DFT results

[r2SCAN] NiSn with Sb on 5 of 10 Sn sites: relative volume of formation = -15.27 %, enthalpy of formation = -0.2875 eV/atom, energy relative to competing phases = -0.0236 eV/atom
[PBEsol+DMFT] cubic Ni₇Cu [Fm3̄m], using the Pd₇Cu cell parameters: electronic heat capacity coefficient = 454.80 mJ/(mol K²)
[PET-OMAD-S (machine-learned potential)] CdP2 [I4122]: mean coefficient of linear thermal expansion at T = 300 K = 7.384 ppm/°C, Gruneisen gamma at 300 K = 0.652, CP(T = 300 K) = 66.54 J/(mol K), 298.15 K entropy = 91.59 J/(mol K) [lab value: CdP2 (P43212): heat capacity 68.19 J/(mol K) (300 K)]
[r2SCAN] Ag6Zn6In [P6/mmm]: E above hull = 31 meV atom⁻¹, energy of cohesion = 2.21 eV/atom, DOS at EF = 0.23 per eV per atom, bare linear specific-heat coefficient γb = 7.0 mJ/(mol K²), density = 8.96 g/cc
[r2SCAN] orthorhombic Sr₂InGe [Amm2]: E above hull = 3 meV atom⁻¹, energy of cohesion = 3.12 eV/atom, DOS at EF = 0.28 per eV per atom, bare linear specific-heat coefficient γb = 2.64 mJ/(mol K²), density = 4.64 g/cc
[PBEsol+DMFT] Co7Al [Fm-3m], +2.25% biaxial strain in the (001) plane: electronic heat capacity coefficient = 73.128 mJ/(mol K²)
[r2SCAN] MgNiCu14 [Amm2]: E above hull = 33 meV atom⁻¹, energy of cohesion = 3.80 eV/atom, DOS at EF = 0.28 per eV per atom, bare linear specific-heat coefficient γb = 10.6 mJ/(mol K²), density = 8.64 g/cc
[r2SCAN] tetragonal LaFe₁₂ [I4/mmm]: E above hull = 84 meV atom⁻¹, energy of cohesion = 4.53 eV/atom, DOS at EF = 0.65 per eV per atom, bare linear specific-heat coefficient γb = 20.0 mJ/(mol K²), density = 7.56 g/cc
[PBEsol+DMFT] orthorhombic Co₅Al [Amm2]: electronic heat capacity coefficient = 73.44 mJ/(mol K²)
[r2SCAN] orthorhombic Nb₄Mo₃Ru [Pmmm]: E above hull = 3 meV atom⁻¹, energy of cohesion = 6.33 eV/atom, DOS at EF = 0.54 per eV per atom, bare linear specific-heat coefficient γb = 10.08 mJ/(mol K²), density = 9.59 g/cc
[r2SCAN] doubly substituted CuGa₂ (Cu → Pt at 1 of 7 Cu sites, Ga → Sb at 3 of 14 Ga sites) (remark: it fails the test of stability): relative volume of formation = -6.98 %, enthalpy of formation = -0.0523 eV/atom, energy relative to competing phases = 0.16 eV/atom
[PET-MAD, harmonic, at constant volume, on a structure that the potential relaxed and DFT didn't] Zn2HfO4 [Pnnm]: MLIP harmonic CV(298 K) = 137.2 J/(mol K)
[PBEsol+DMFT] cubic MoSi [Pm3̄m]: electronic heat capacity coefficient = 8.108 mJ/(mol K²)
[r²SCAN, harmonic, at constant volume] TaNbNi6 [P4/mmm]: lattice specific heat at 298 K in the harmonic approximation (r2SCAN) = 185.6 J/(mol K)
[PBEsol+DMFT] cubic NbNi₇ [Fm3̄m], using the NbRh₇ cell parameters: electronic heat capacity coefficient = 86.16 mJ/(mol K²)
[r²SCAN+rVV10] monoclinic Be₂(AsO₄)(OH)·2H₂O [P2₁/c]: 50 K vibrational entropy = 12 J/(mol K), 100 K vibrational entropy = 44 J/(mol K), 200 K vibrational entropy = 111 J/(mol K), 298 K vibrational entropy = 177 J/(mol K), 600 K vibrational entropy = 340 J/(mol K), 1000 K vibrational entropy = 491 J/(mol K)
[PET-MAD, anharmonic (SCPH), on a structure that the potential relaxed and DFT didn't] hexagonal Mg₂Cu₃Si [P6₃/mmc], temperature: 77: vibrational entropy at 77 K by SCPH in a learned potential = 28.8 J/(mol K), temperature above which the structure is dynamically stable by SCPH with a machine-learning interatomic potential = 0.0 K
[r2SCAN] tetragonal NbVNi₁₄ [P4/mmm]: E above hull = 34 meV atom⁻¹, energy of cohesion = 4.86 eV/atom, DOS at EF = 0.86 per eV per atom, bare linear specific-heat coefficient γb = 32.3 mJ/(mol K²), density = 9.10 g/cc
[PBEsol+DMFT] hexagonal Ti₄ZnInO₂ [P6̄m2], +2.4% biaxial (101̄0) strain at constant perpendicular cell length: electronic heat capacity coefficient = 21.936 mJ/(mol K²)
[first-order quasi-harmonic phonons in HSE06 (with r²SCAN's k-mesh correction)] hexagonal RhB: orientationally averaged CLTE at T = 300 K calculated with HSE06 = 7.6 ppm/°C, HSE06 mean CLTE, 300 K to 1000 K = 8.9 ppm/°C, HSE06-calculated mean Grüneisen constant at 300 K = 2.06, rate of pressure rise with temperature at constant volume (HSE06, 300 K) = 6.78 MPa/K, KR (300 K, HSE06) = 291.8 GPa, constant-pressure heat capacity Cp at 300 K (HSE06) = 40.4 J/(mol K)
[r2SCAN] Mn3AlB4 [Pmmm]: molar heat capacity at constant volume at 50 K = 8.0 J/(mol K), molar heat capacity at constant volume at 100 K = 44.0 J/(mol K), molar heat capacity at constant volume at 200 K = 104.0 J/(mol K), molar heat capacity at constant volume at 298 K = 139.2 J/(mol K), molar heat capacity at constant volume at 600 K = 179.2 J/(mol K), molar heat capacity at constant volume at 1000 K = 192.0 J/(mol K)
[r²SCAN+rVV10] tetragonal CsMnP [P4/nmm]: 50 K vibrational entropy = 16.5 J/(mol K), 100 K vibrational entropy = 42.9 J/(mol K), 200 K vibrational entropy = 83.1 J/(mol K), 298 K vibrational entropy = 110.4 J/(mol K), 600 K vibrational entropy = 161.1 J/(mol K), 1000 K vibrational entropy = 198.9 J/(mol K)
[r2SCAN] monoclinic Ba₃Au₄Al₂ [C2/m]: E above hull = 37 meV atom⁻¹, energy of cohesion = 3.70 eV/atom, DOS at EF = 0.47 per eV per atom, bare linear specific-heat coefficient γb = 10.08 mJ/(mol K²), density = 8.26 g/cc, DFT+SOC formation energy = -0.715 eV/atom
[PBEsol+DMFT] trigonal Pd₂NiSi₂ [P3m1]: electronic heat capacity coefficient = 11.535 mJ/(mol K²)
[PBEsol+DMFT at 600 K with a fixed double counting] orthorhombic Sr₆Ni [Cmcm], double counting: fixed, bands: pbesol, kelvin: 600: percentage of magnetic-ion-derived states at the poorer edge of the DMFT gap Eg, reported as 0 if Eg is zero or set by a wide band = 0.00 %, electronic heat capacity coefficient by DMFT = 18.69 mJ/(mol K²)
[PBEsol+DMFT] beta-Nb₂C: electronic heat capacity coefficient = 2.649 mJ/(mol K²) [lab value: Nb2C (orthorhombic): Sommerfeld coefficient 0.84 mJ/(mol K²) (low-temperature specific heat)]
[r2SCAN] cubic Ag₃Cd₄F₁₂ [Im3̄]: E above hull = 58 meV atom⁻¹, energy of cohesion = 3.21 eV/atom, DOS at EF = 0.76 per eV per atom, bare linear specific-heat coefficient γb = 34.2 mJ/(mol K²), density = 5.55 g/cc
[r2SCAN] SrRhAs2 [Imm2]: E above hull = 45 meV atom⁻¹, energy of cohesion = 4.14 eV/atom, DOS at EF = 0.52 per eV per atom, bare linear specific-heat coefficient γb = 4.92 mJ/(mol K²), density = 6.35 g/cc
[r2SCAN] Au5Ge2Sb2 [C2/m]: E above hull = 101 meV atom⁻¹, energy of cohesion = 3.26 eV/atom, DOS at EF = 0.39 per eV per atom, bare linear specific-heat coefficient γb = 8.37 mJ/(mol K²), density = 11.29 g/cc, DFT+SOC formation energy = 0.066 eV/atom
[r²SCAN, harmonic] Sc2Ta3Ge4 [Pnma]: upper edge divided by lower edge of the lowest-frequency gap in the r2SCAN phonon spectrum (set to 1 without a gap) = 1.03, vibrational zero-point energy at the r²SCAN level = 33.6 meV atom⁻¹, vibrational entropy S_vib at 298 K (r2SCAN) = 278.1 J/(mol K)
[PET-OMAD-S (machine-learned potential)] orthorhombic TaPdSi [Pnma]: min. optical phonon freq. at Γ (imag. as negative) = 85.90 cm⁻¹, mean coefficient of linear thermal expansion at T = 300 K = 10.26 ppm/°C, Gruneisen gamma at 300 K = 2.446, CP(T = 300 K) = 69.21 J/(mol K), 298.15 K entropy = 91.02 J/(mol K)
[r2SCAN] monoclinic Y₈Se₃S₄ [C2/m]: E above hull = 27 meV atom⁻¹, energy of cohesion = 5.49 eV/atom, DOS at EF = 0.41 per eV per atom, bare linear specific-heat coefficient γb = 14.7 mJ/(mol K²), density = 5.07 g/cc